DFT results

At the r2SCAN level, Cu₄Sc₂YSi₄ (space group #71) shows a bulk modulus of 123 GPa.

According to r2SCAN, alpha-strontium cyanamide has a bulk modulus of 57 GPa.

According to r2SCAN, PtAgF₆ (space group #15) has a bulk modulus of 41 GPa.

According to r2SCAN, Ga₉Ni₂Tm₃ (space group #71) has a bulk modulus of 97 GPa.

According to r2SCAN+rVV10, Pb₂GaSb (space group #122) has a bulk modulus of 38 GPa.

According to r2SCAN+rVV10, AuCaSrSb (space group #216) has a bulk modulus of 47 GPa.

At the r2SCAN level, Ca₅Te₃O₁₄ (space group #64) shows a bulk modulus of 128 GPa.

According to r2SCAN+rVV10, Ba3Sr3Sb2P4 (space group P-62m) has a bulk modulus of 41 GPa.

At the r2SCAN+rVV10 level, Cd₄Hg₃Te₆I₂ (space group #8) shows a bulk modulus of 27 GPa.

At the B3LYP level, AlB2-type CrB2 (space group P6/mmm) shows a bulk modulus of 224 GPa. In experiments on it, the bulk modulus is 230 GPa (powder, high-pressure X-ray diffraction).

According to PET-OMAD-S (machine-learned potential), Ga₃AlAs₂Bi₂ (space group #35) has a bulk modulus of 50 GPa.

At the r2SCAN level, LiGaSi2O6 (space group C2/c) shows a bulk modulus of 130 GPa.